Measurements on MgF2 (P42/mnm) find a field gradient asymmetry of 0.32 (for Mg, at the Mg site, by nuclear magnetic resonance, on a powder) and a quadrupole coupling of 3.51 MHz (for Mg, for ²⁵Mg, by nuclear magnetic resonance, on a powder). Within DFT (r2SCAN), orthorhombic magnesium difluoride in Pbcn is found to have a main component Vzz of the EFG tensor at Mg of -0.33 ×10²¹ V/m², a magnesium electric field gradient (EFG) asymmetry parameter of 0.09, a magnitude of the Mg quadrupole coupling constant of 1.59 MHz, a highest NQR transition frequency for Mg of 0.476 MHz, a main component Vzz of the EFG tensor at F of -4.75 ×10²¹ V/m² and a fluorine electric field gradient (EFG) asymmetry parameter of 0.49.
La2MgPd in P4/mmm was studied in DFT (r2SCAN), where its main component Vzz of the EFG tensor at La equals 2.66 ×10²¹ V/m², its lanthanum electric field gradient (EFG) asymmetry parameter equals 0.00, its magnitude of the La quadrupole coupling constant equals 13.3 MHz, its highest NQR transition frequency for La equals 2.84 MHz, its main component Vzz of the EFG tensor at Mg equals 0.39 ×10²¹ V/m² and its magnesium electric field gradient (EFG) asymmetry parameter equals 0.00.